{"formula": "tetragonal ordered InP0.4As0.6", "sg": "I-4m2", "case": "lattice fixed to that of In5P2Sb3", "xc": "HISS", "calculated bandgap [eV]": 0.4, "lab value": "InP0.4As0.6 (alloy, F-43m): band gap 0.79 eV (film, 77 K, photoluminescence)"}
{"formula": "CsRbTl2I8", "sg": "I-4", "xc": "r2SCAN+rVV10", "calculated lowest direct bandgap [eV]": 1.56, "calculated Eg^SOC [eV]": 1.34}
{"formula": "orthorhombic Mn2FeAl8", "sg": "Cmcm", "case": "double counting: fixed, bands: r2scan, kelvin: 600", "xc": "r2SCAN+DMFT at 600 K with a fixed double counting", "magnetic-ion character at the poorer band edge in DMFT, set to 0 if gapless or if a wide band determines the gap [%]": 0.00}
{"formula": "monoclinic LiAgCdSnSe4", "sg": "Pc", "case": "temperature: 300", "xc": "DFT (r2SCAN)", "κL,c(300 K) from DFT (r2SCAN) + phonon BTE [W/(m K)]": 1.33}
{"formula": "CdZn3Se4", "sg": "R3m", "xc": "r2SCAN-L", "calculated direct gap Eg,dir [eV]": 1.133, "lab value": "CdZn3Se4 (alloy, F-43m): band gap 2.46 eV (film, 15 K, photoluminescence)"}
{"formula": "4Ha-NbSe2", "xc": "HSE06+D3(BJ)", "density of states N(E) averaged over approximately EF ± 0.4 eV [states/eV per atom]": 0.608}
{"formula": "orthorhombic MgPt8In2", "sg": "Immm", "xc": "DFT (r2SCAN)", "Vzz at the Mg nucleus [×10²¹ V/m²]": -0.36, "(Vxx − Vyy)/Vzz at the Mg site": 0.31, "size of the Mg NMR quadrupolar coupling CQ [MHz]": 1.71, "Mg NQR frequency ν_NQR (highest line) [MHz]": 0.504, "Vzz at the In nucleus [×10²¹ V/m²]": -9.77, "(Vxx − Vyy)/Vzz at the In site": 0.38}
{"formula": "Ag2Zn2Ga", "sg": "C2/c", "xc": "DFT (r2SCAN)", "resistivity–mean free path product along the worst axis [×10⁻¹⁶ Ω m²]": 12.0}